Task: estimate the r2SCAN+rVV10 shifted to the HSE06 gap result for Ba2CdUS5 [Cmc21].
Answer: refractive index along the a axis at 589 nm 2.67, refractive index along the b axis at 589 nm 2.40 and index of refraction for c-polarized light (589 nm) 2.35

Task: estimate the r2SCAN+rVV10 shifted to the HSE06 gap result for C16H26Cl2N2O16 [P-1].
Answer: principal refractive index at 589 nm (axis close to the bc-plane normal) 1.55, index of refraction at 589 nm for light polarized 28° from the c-axis 1.71 and refractive index at 589 nm for light polarized at 35° to b 1.87

Experimentally, TiCl3 (P63/mcm) has a refractive index of 1.85 (at 700 nm, optical interference during film growth).
Q: What does r2SCAN+U+rVV10 shifted to the HSE06 gap give for titanium(III) chloride [#144]?
A: The index of refraction at 589 nm for light polarized perpendicular to the c-axis is 2.01 and the index of refraction for c-polarized light (589 nm) is 1.95.

Task: estimate the r2SCAN shifted to the HSE06 gap+SOC result for Ca2IClF2 [P4mm].
Answer: index of refraction at 589 nm for light polarized perpendicular to the c-axis 1.89 and index of refraction for c-polarized light (589 nm) 1.83

Task: estimate the r2SCAN shifted to the HSE06 gap result for SrCuTeF [#129].
Answer: index of refraction at 589 nm for light polarized perpendicular to the c-axis 2.70 and index of refraction for c-polarized light (589 nm) 2.49

Task: estimate the r2SCAN shifted to the HSE06 gap result for AgMnS2 [P-1].
Answer: refractive index at 589 nm for light polarized at 26° to b 2.85, refractive index n at 13° from [100] (λ = 589 nm) 3.80 and index of refraction at 589 nm for light polarized 20° from the c-axis 3.57

Q: What does r2SCAN shifted to the HSE06 gap+SOC give for K₄BiH [#63]?
A: The refractive index along the a axis at 589 nm is 2.44, the refractive index along the b axis at 589 nm is 2.62 and the index of refraction for c-polarized light (589 nm) is 2.21.

Q: What does r2SCAN shifted to the HSE06 gap give for RuOF [P42/m]?
A: The index of refraction at 589 nm for light polarized perpendicular to the c-axis is 2.97 and the index of refraction for c-polarized light (589 nm) is 1.86.

Task: estimate the r2SCAN+U shifted to the HSE06 gap result for KUSiO₅ [#15].
Answer: refractive index n at 14° from [100] (λ = 589 nm) 1.80, refractive index along the b axis at 589 nm 1.84 and index of refraction at 589 nm for light polarized 11° from the c-axis 1.90

Task: estimate the r2SCAN+rVV10 shifted to the HSE06 gap result for CsScInCl₆ [#149].
Answer: index of refraction at 589 nm for light polarized perpendicular to the c-axis 2.66 and index of refraction for c-polarized light (589 nm) 1.78

Q: What does r2SCAN+rVV10 shifted to the HSE06 gap give for Rb2BiScTe4 [P2/m]?
A: The refractive index at 589 nm nearly normal to the ab plane is 3.04, the refractive index along the b axis at 589 nm is 4.18 and the refractive index n at 3° from [100] (λ = 589 nm) is 4.29.

Task: estimate the r2SCAN shifted to the HSE06 gap result for CaLa₂PtO₆ [#14].
Answer: index of refraction at 589 nm for light polarized 51° from the c-axis 2.17, refractive index n at 16° from [100] (λ = 589 nm) 2.19 and refractive index along the b axis at 589 nm 2.21

Q: What does r2SCAN shifted to the HSE06 gap give for La₃Mo₄O₁₆F [#2]?
A: The n(589 nm, E nearly ⊥ ac) is 1.99, the index of refraction at 589 nm for light polarized 10° from the c-axis is 2.06 and the refractive index n at 20° from [100] (λ = 589 nm) is 2.07.

Task: estimate the r2SCAN shifted to the HSE06 gap result for Sr₂ZnF₆ [#64].
Answer: refractive index along the a axis at 589 nm 1.49, refractive index along the b axis at 589 nm 1.49 and index of refraction for c-polarized light (589 nm) 1.51

Q: What does r2SCAN shifted to the HSE06 gap give for LaRuH₅ [#71]?
A: The refractive index along the a axis at 589 nm is 2.81, the refractive index along the b axis at 589 nm is 3.15 and the index of refraction for c-polarized light (589 nm) is 2.82.

Q: What does r2SCAN shifted to the HSE06 gap give for TlAl(CO₃)₂ [#148]?
A: The index of refraction at 589 nm for light polarized perpendicular to the c-axis is 1.85 and the index of refraction for c-polarized light (589 nm) is 1.69.

Q: What does r2SCAN shifted to the HSE06 gap+SOC give for Y2O2IBr [P4mm]?
A: The index of refraction at 589 nm for light polarized perpendicular to the c-axis is 2.15 and the index of refraction for c-polarized light (589 nm) is 2.03.

Q: What does r2SCAN shifted to the HSE06 gap give for SrAgMgF₆ [#102]?
A: The index of refraction at 589 nm for light polarized perpendicular to the c-axis is 1.59 and the index of refraction for c-polarized light (589 nm) is 1.55.

Task: estimate the r2SCAN shifted to the HSE06 gap result for Ca₂SmTaO₆ [#7].
Answer: index of refraction at 589 nm for light polarized 17° from the c-axis 1.97, refractive index along the b axis at 589 nm 2.01 and refractive index n at 17° from [100] (λ = 589 nm) 2.02

Q: What does r2SCAN+rVV10 shifted to the HSE06 gap give for CuSnBr₃ [#12]?
A: The refractive index n at 17° from [100] (λ = 589 nm) is 2.21, the refractive index along the b axis at 589 nm is 2.34 and the index of refraction at 589 nm for light polarized 24° from the c-axis is 2.42.

Q: What does r2SCAN+rVV10 shifted to the HSE06 gap give for Tl6Se2S [C2/m]?
A: The index of refraction at 589 nm for light polarized 4° from the c-axis is 4.53, the principal refractive index at 589 nm (axis close to the bc-plane normal) is 4.83 and the refractive index along the b axis at 589 nm is 4.91.

Task: estimate the r2SCAN+rVV10 shifted to the HSE06 gap result for CsCd4As3 [P4/mmm].
Answer: index of refraction at 589 nm for light polarized perpendicular to the c-axis 3.81 and index of refraction for c-polarized light (589 nm) 4.00

Task: estimate the r2SCAN+rVV10 shifted to the HSE06 gap result for KScGe2Cl8 [P-1].
Answer: refractive index n at 51° from [100] (λ = 589 nm) 1.89, refractive index at 589 nm for light polarized at 36° to b 1.97 and refractive index n at 39° from [100] (λ = 589 nm) 2.00

Task: estimate the r2SCAN+rVV10 shifted to the HSE06 gap result for Rb₂PtP₂ [#63].
Answer: refractive index along the a axis at 589 nm 2.82, refractive index along the b axis at 589 nm 3.23 and index of refraction for c-polarized light (589 nm) 4.14